Within r²SCAN, SrNi6In6 (space group Immm) is found to have an EFG V_zz (Sr) of -2.10 ×10²¹ V/m², a strontium electric field gradient (EFG) asymmetry parameter of 0.28, an absolute value of the nuclear quadrupole coupling constant of strontium of 15.5 MHz and a highest ν_NQR(Sr) of 2.57 MHz.
Within r²SCAN+rVV10, K2LaHoS4 (space group P2/m) is found to have a volume per atom of 27 A^3/atom.
Within HSE06+SOC, mobile holes (h⁺) in Sr4HfTi3O12 (space group Cmmm) is found to have a S at carrier concentration 1e+18 cm⁻³ and T = 600 K of 799 uV/K, a S at carrier concentration 1e+19 cm⁻³ and T = 600 K of 601 uV/K, a S at carrier concentration 1e+20 cm⁻³ and T = 600 K of 403 uV/K and a S at carrier concentration 1e+21 cm⁻³ and T = 600 K of 210 uV/K.
Within r²SCAN+U, BiSnMoO6 (space group P42nm) is found to have a Mo magnetic moment of 0.54 μ_B.
Within r²SCAN, the (2 0 -1) facet of Hf8C4N3 (space group C2/m) is found to have a surface energy γ of 1.9 J/m².
Within r²SCAN, VRh8 (space group I4/mmm) is found to have a bare plasma frequency ω_pl of 5.10 eV, a √⟨v_F²⟩ of 3.83 ×10⁵ m/s, a ρλ of 8.10 ×10⁻¹⁶ Ω m², a ħω_p,min of 4.80 eV, a Drude plasma energy (maximum over directions) of 5.65 eV and a product of bulk resistivity and mean free path (ρ_0λ) along the optimal axis of 6.49 ×10⁻¹⁶ Ω m².
YTe/ZnTe (110) was studied in r²SCAN, where its energy per unit interface area equals -0.52 J/m².
Within r²SCAN+rVV10, RbCdAuS2 (space group Pcca) is found to have a C44 of 8.4 GPa, a C55 of 8.9 GPa and a C66 of 18.0 GPa.
Within LDA, MgCdZn2S4 (space group I-42m) is found to have a direction-averaged optical dielectric constant of 5.654, a long-wavelength index of refraction (isotropic average) of 2.378 and an optical birefringence (extraordinary minus ordinary) of -0.005.
Ba2Sr2CaTi5O15 (space group Pm) was studied in r²SCAN shifted to the HSE06 gap, where its static refractive index n(0) equals 2.20, its electronic dielectric constant equals 4.85, its n(589 nm) equals 2.28, its birefringence in the long-wavelength limit equals 0.033, its refractive-index anisotropy at 589 nm equals 0.047 and its Abbe's number equals 21.
Cs2KGdF6 (space group I4/m) was studied in r²SCAN, where its electron occupation of the 4f subshell per gadolinium atom equals 7.1, its mean energy of the filled gadolinium 4f states measured from the valence band edge equals -0.63 eV, its electron occupation of the 2p subshell per fluorine atom equals 5.7 and its mean energy of the filled fluorine 2p states measured from the valence band edge equals -1.41 eV.
Experimentally, Ba2ZnB2O6 (Pca21) has a volume of 15.12 Å³/atom (diffraction). Ba2ZnB2O6 (space group R-3m) was studied in PBEsol, where its volume per atom equals 12 A^3/atom.
CsRbRuO4 (space group P21/m) was studied in r²SCAN, where its electron effective mass m* equals 35.00 mₑ.
Within r²SCAN, Y5Zr4Co4 (space group I4/m) is found to have an absolute value of the nuclear quadrupole coupling constant of cobalt of 32.3 MHz and a highest ν_NQR(Co) of 6.91 MHz.
Within PBE0, Li2GeO3 (space group Cmc21) is found to have a ΔE_f of -2.0 eV/atom.
Within HSE06, the (1 1 0) facet of Ca2MnO4 (space group I4/mmm) (a half-occupied layer of O termination above Ca2MnO2, from the bulk band edges) is found to have a surface electron affinity of 4.4 eV.
C7H5IO (space group P21/c) was studied in r²SCAN+rVV10, where its electron occupation of the 2p subshell per carbon atom equals 2.7, its mean energy of the filled carbon 2p states measured from the valence band edge equals -4.64 eV, its electron occupation of the 1s subshell per hydrogen atom equals 0.7, its mean energy of the filled hydrogen 1s states measured from the valence band edge equals -5.72 eV, its electron occupation of the 2p subshell per oxygen atom equals 4.6 and its mean energy of the filled oxygen 2p states measured from the valence band edge equals -3.47 eV.
Within r²SCAN+rVV10, CsSmZnTe3 (space group Cmcm) is found to have a mean energy of the filled tellurium 5s states measured from the valence band edge of -10.52 eV, an electron occupation of the 5p subshell per tellurium atom of 4.8 and a mean energy of the filled tellurium 5p states measured from the valence band edge of -1.83 eV.
As measured, C14H14Cl2N2OZn (P-1) has a = 7.981, b = 16.462, c = 19.508 Å (single crystal, 293 K, single-crystal X-ray diffraction, on the paper's own axes). C14H14Cl2N2OZn (space group P-1) was studied in r²SCAN+D3(BJ), where its length of lattice vector a equals 7.638 Å, its lattice constant b equals 9.051 Å, its cell length c equals 10.47 Å, its crystal density equals 1.678 g/cm3, its mean nearest-neighbour (NN) spacing equals 1.233 Å and its shortest O–X distance (X in the first shell) equals 1.329 Å.
the YGe3 (010)/BAs (110) contact, fit 3 was studied in r²SCAN+rVV10 with HSE06 band edges (remark: this method failed a lab check: a barrier's change between two metals on one substrate), where its Schottky barrier Φ_n equals 1.36 eV and its Schottky barrier Φ_p equals 0.389 eV.
Electron carriers in CaMoO4 (space group I41/amd) was studied in r²SCAN+SOC, where its peak relaxation-time-normalized power factor at 300 K equals 4.4 ×10¹⁰ W/(m K² s), its peak relaxation-time-normalized power factor at 600 K equals 12 ×10¹⁰ W/(m K² s) and its peak relaxation-time-normalized power factor at 900 K equals 18 ×10¹⁰ W/(m K² s).
Within r²SCAN+rVV10 with HSE06 band edges, a bilayer with MoSi2N4 on top of SnS2 (remark: this method failed a lab check: barrier for holes) is found to have a VBO (SnS2 relative to MoSi2N4) of -1.409 eV.
Within LDA, TiSnPtTe6 (space group R3) is found to have a D(E) averaged from about 0.2 eV below to about 0.2 eV above E_F of 0.686 states/eV per atom.
CuAu-type NbIr was studied in GW (G0W0 from PBEsol), where its D(E) averaged from about 0.2 eV below to about 0.2 eV above E_F equals 0.787 states/eV per atom and its average v_F equals 6.372 10⁵ m/s.